1. Mo2FeRbO8 (P-3m1): PBE+D3 (remark: D3 may have made this false) site-resolved spin magnetic moment of Fe 3.77 μB [experiment: Mo2FeRbO8 (P-3): ordered moment = 3.9 μB (for Fe)]